Simulation summary

Within r2SCAN, monoclinic MgPd2ZnGa (P21/m) is found to have a convex hull distance ΔE_hull of 40 meV per atom, a cohesion energy of 3.40 eV per atom, a density of states at the Fermi energy of 0.25 per eV per atom, a bare linear specific-heat coefficient γb of 3.00 mJ/(mol K²) and a volumetric mass density of 8.24 g/cm3.
Mg2InN (R-3m) was studied in r2SCAN, where its convex hull distance ΔE_hull equals 46 meV per atom, its cohesion energy equals 3.22 eV per atom, its density of states at the Fermi energy equals 0.22 per eV per atom, its bare linear specific-heat coefficient γb equals 2.12 mJ/(mol K²) and its volumetric mass density equals 4.34 g/cm3.
Within PBEsol+DMFT, rhombohedral Ti2Mo2C3N (R-3m) (on the lattice of Ti2Cr2C3N) is found to have a Sommerfeld constant of 6.104 mJ/(mol K²).
monoclinic Au2CuAl (C2/m) was studied in r2SCAN, where its convex hull distance ΔE_hull equals 9 meV per atom, its cohesion energy equals 3.84 eV per atom, its density of states at the Fermi energy equals 0.25 per eV per atom, its bare linear specific-heat coefficient γb equals 2.36 mJ/(mol K²), its volumetric mass density equals 13.3 g/cm3 and its ΔEf with SOC equals -0.270 eV per atom.
monoclinic MoOF3 (Cm) was studied in r²SCAN+U+rVV10, where its heat capacity Cv at 50 K equals 18.0 J/(mol K), its heat capacity Cv at 100 K equals 47.0 J/(mol K), its heat capacity Cv at 200 K equals 81.0 J/(mol K), its heat capacity Cv at 298 K equals 97.5 J/(mol K), its heat capacity Cv at 600 K equals 116.0 J/(mol K) and its heat capacity Cv at 1000 K equals 121.0 J/(mol K).
La2Sb (I4/mmm) was studied in r²SCAN+rVV10, where its convex hull distance ΔE_hull equals 0.0 meV per atom, its cohesion energy equals 4.84 eV per atom, its density of states at the Fermi energy equals 0.90 per eV per atom, its bare linear specific-heat coefficient γb equals 6.39 mJ/(mol K²), its volumetric mass density equals 6.81 g/cm3 and its ΔEf with SOC equals -1.093 eV per atom. As measured, La2Sb (I4/mmm) has a density of 6.87 g/cm³ (298 K, X-ray density) and a formation enthalpy of -293.8 kJ/mol, or -1.015 eV/atom (300 K, direct-reaction isoperibol calorimetry).
Within r2SCAN, LuN (Fm-3m) is found to have a heat capacity Cv at 50 K of 8.8 J/(mol K), a heat capacity Cv at 100 K of 20.2 J/(mol K), a heat capacity Cv at 200 K of 34.4 J/(mol K), a heat capacity Cv at 298 K of 41.2 J/(mol K), a heat capacity Cv at 600 K of 47.4 J/(mol K) and a heat capacity Cv at 1000 K of 49.0 J/(mol K).
Within r2SCAN, Sc4Ni2RhCu (R-3m) is found to have a convex hull distance ΔE_hull of 6 meV per atom, a cohesion energy of 4.91 eV per atom, a density of states at the Fermi energy of 0.57 per eV per atom, a bare linear specific-heat coefficient γb of 10.80 mJ/(mol K²) and a volumetric mass density of 5.94 g/cm3.
orthorhombic Ba3Zn3Ge2 (Cmcm) was studied in r2SCAN, where its convex hull distance ΔE_hull equals 73 meV per atom, its cohesion energy equals 2.74 eV per atom, its density of states at the Fermi energy equals 0.48 per eV per atom, its bare linear specific-heat coefficient γb equals 9.12 mJ/(mol K²) and its volumetric mass density equals 5.27 g/cm3.
non-crystalline C-H-Si-O (28 at.% H, 11 at.% Si and 5 at.% O, balance C, density 1.690 g/cm³) was studied in r²SCAN+rVV10 (remark: a learned potential made the glass), where its vibrational entropy at 300 K equals 0.966 k_B per atom and its ZPVE equals 184 meV per atom.
orthorhombic Rh3Pt3B2 (Cmcm) was studied in r2SCAN, where its convex hull distance ΔE_hull equals 54 meV per atom, its cohesion energy equals 5.95 eV per atom, its density of states at the Fermi energy equals 0.65 per eV per atom, its bare linear specific-heat coefficient γb equals 12.32 mJ/(mol K²), its volumetric mass density equals 14.74 g/cm3 and its ΔEf with SOC equals -0.222 eV per atom.
monoclinic SrAg2RhF8 (P2/m) was studied in r2SCAN, where its convex hull distance ΔE_hull equals 34 meV per atom, its cohesion energy equals 3.85 eV per atom, its density of states at the Fermi energy equals 0.36 per eV per atom, its bare linear specific-heat coefficient γb equals 10.3 mJ/(mol K²) and its volumetric mass density equals 5.44 g/cm3.
Within PBEsol, PtCd3 (P4/mmm) is found to have a lowest optical-branch frequency at the BZ center (negative for an imaginary mode) of 51.43 1/cm, a linear CTE α_avg (300 K) of 19.75 10⁻⁶/K, an isobaric heat capacity Cp at T = 300 K of 103.00 J/(mol K) and a 298.15 K entropy of 187.16 J/(mol K).
TeSeO4 (Cc) was studied in r2SCAN, where its phonon entropy Sph(50 K) equals 18.0 J/(mol K), its phonon entropy Sph(100 K) equals 48.0 J/(mol K), its phonon entropy Sph(200 K) equals 102.0 J/(mol K), its phonon entropy Sph(298 K) equals 144.6 J/(mol K), its phonon entropy Sph(600 K) equals 234.6 J/(mol K) and its phonon entropy Sph(1000 K) equals 307.8 J/(mol K).
tetragonal YCuNiP2 (I-4m2) was studied in PBEsol+DMFT, where its Sommerfeld constant equals 7.345 mJ/(mol K²).
tetragonal CaIr2Si2 (P4/nmm) was studied in r²SCAN, harmonic, where its upper-to-lower edge frequency ratio of the lowest phonon band gap (r2SCAN, 1 if no gap) equals 1.43, its r2SCAN zero-point vibrational energy equals 39.9 meV per atom and its r²SCAN-calculated S_vib at 298 K equals 147.5 J/(mol K).